Simulation summary

crystal; symmetry; case; theory; remark; result; experiment
Cs3RbCl4; Cmmm; -; r²SCAN+rVV10; -; calculated energy gap 5.36 eV; -
TiV; P4/nmm; -; LDA; doubtful: it includes the strain energy of another functional's geometry; formation energy from the elements 0.07 eV atom⁻¹; -
Al16SiSb15; No. 217; -; r2SCAN; -; "mean linear thermal expansion coefficient at 300 K within the full quasi-harmonic approximation (r2SCAN) 4.8 ×10⁻⁶ K⁻¹; degree of cancellation of the positive thermal expansivity contribution by negative-γ phonon modes at T = 300 K (r2SCAN meta-GGA) 25 %"; -
strontium calcium cobalt nitride SrCaCoN2; No. 12; -; r2SCAN; -; paramagnetic Curie–Weiss temperature -810 K; -
γ′-trinickel aluminide; -; -; PBE+D3; -; "isotropic modulus of rigidity 97.8 GPa; isotropic Young's modulus 252 GPa; effective isotropic Poisson ratio 0.290; C11 270 GPa; C12 165 GPa; C13 165 GPa"; shear modulus = 77.8 GPa (L1_2), Young's modulus = 200 GPa (L1_2, 298 K), Poisson's ratio = 0.305 (cubic L12, ceramic, 300 K), C11 = 230 GPa, C12 = 148 GPa (γ')
silver manganese chromium selenide Ag3MnCr2Se6; No. 12; -; r2SCAN; -; "Ag 4d PDOS per atom integrated over occupied states 9.8; DOS-weighted average of E − EF over occupied Ag 4d states -3.66 eV; Mn 3d PDOS per atom integrated over occupied states 5.3; DOS-weighted average of E − EF over occupied Mn 3d states -3.31 eV; Cr 3d PDOS per atom integrated over occupied states 4.7; DOS-weighted average of E − EF over occupied Cr 3d states -2.20 eV"; -
Ca3AsN; Pnma; N on As's site, in the growth that favours it most; r²SCAN with HSE06 band edges; -; "defect formation energy of the 0 charge state for EF at the valence band edge 1.35 eV; defect formation energy of the -1 charge state for EF at the valence band edge 2.98 eV; defect formation energy of the -2 charge state for EF at the valence band edge 4.86 eV"; -
CuInMo2O8; C2/c; at 600 K; r2SCAN; -; "lattice thermal conductivity 1.9 W m-1 K-1; isotopically pure κph 1.9 W m-1 K-1; κ_lat (grain size 100 nm) 1.8 W m-1 K-1; thermal diffusivity due to phonons 0.57 mm²/s; volumetric heat capacity at constant volume 3.34 MJ/(m³ K); heat-capacity-weighted anharmonic phonon linewidth as a percentage of frequency 6.1"; -
Zr-Cd compound Zr2Cd; No. 139; -; r2SCAN; -; "resistivity ρa at T = 300 K 37 micro-ohm cm; electrical resistivity along the c axis at 300 K 43 micro-ohm cm"; -
silver vanadium fluoride AgVF5; No. 15; -; r²SCAN+U; -; formation energy from the elements -2.51 eV atom⁻¹; -
cerium yttrium bismuth oxide CeYBiO2; No. 107; -; r2SCAN; -; "unscreened Drude plasma energy 3.82 eV; smallest principal Drude plasma energy ħω_p 0.35 eV; lowest plasmon energy ħω_pl 5.61 eV; percentage of solar radiation absorbed by an opaque slab 56 %; visible transmittance T_vis at a film thickness of 10 nm 68 %; spectral width of the hyperbolic regime 1.00 eV"; -
zirconium nitride Zr5N6; No. 12; -; r2SCAN; -; "ρ_calc 6.33 g/cm³; energy above the convex hull of competing phases 28 meV atom⁻¹; atomisation energy per atom 7.03 eV atom⁻¹; DOS(EF) 0.25 per eV per atom"; -